In the lab, SiO2 (P41212) shows a shear modulus of 39.1 GPa (single crystal, Brillouin scattering), a Young's modulus of 65.2 GPa (low cristobalite), a C11 of 59.4 GPa (single crystal, Brillouin scattering), a C12 of 3.8 GPa (single crystal, Brillouin scattering), a C13 of -4.4 GPa (single crystal, Brillouin scattering) and a C33 of 42.4 GPa (single crystal, Brillouin scattering).
Q: What does r²SCAN give for low cristobalite (SiO2)?
A: The GH is 42.22 GPa, the Young's modulus (Voigt–Reuss–Hill average) is 63.79 GPa, the elastic modulus C11 is 56.27 GPa, the elastic modulus C12 is 5.41 GPa, the elastic modulus C13 is -9.31 GPa and the elastic modulus C33 is 45.71 GPa.

Q: What does r²SCAN give for Ba2LaAu6 [P6/mmm]?
A: The absorptive part of the interband relative permittivity at 0.5 eV is 27, the absorptive part of the interband relative permittivity at 0.75 eV is 22, the absorptive part of the interband relative permittivity at 1 eV is 17, the absorptive part of the interband relative permittivity at 1.25 eV is 17, the absorptive part of the interband relative permittivity at 1.5 eV is 15 and the absorptive part of the interband relative permittivity at 2 eV is 9.8.

Q: What does HSE give for an indium dopant on an aluminum site (In_{Al}) in amorphous Al25Si12.5O62.5 (remark: this method missed its lab check; a learned potential made the glass; HSE06 spreads holes too much in silica)?
A: The standard deviation over sites of the vertical charge transition level above the VBM, charge -1 to 0 is 0.58 eV and the standard deviation over sites of the vertical charge transition level above the VBM, charge -2 to -1 is 0.56 eV.

Task: estimate the r²SCAN result for CsVO5Se [P2_1].
Answer: elastic stiffness constant C46 -3.4 GPa

Task: estimate the r²SCAN+rVV10 shifted to the HSE06 gap result for RbNaCdSe2 [P3m1].
Answer: long-wavelength index of refraction 2.18, electronic contribution to the dielectric constant 4.76, refractive index n (λ = 589 nm) 2.38, long-wavelength refractive-index anisotropy 0.006, 589 nm birefringence 0.060 and photon energy hν at the 1 per micron onset of direct absorption 1.72 eV

Task: estimate the HSE result for AcMoP2O8 [P-3].
Answer: largest sphere-integrated Mo moment magnitude 1.76 μ_B

Task: estimate the r²SCAN+rVV10 result for ZrGaRbCl6 [P-31c].
Answer: effective mass of holes in the a–b plane 10 m_e

Q: What does r²SCAN+rVV10 give for C12H10Br2N2Zn [P-1]?
A: The bulk modulus B is 13 GPa.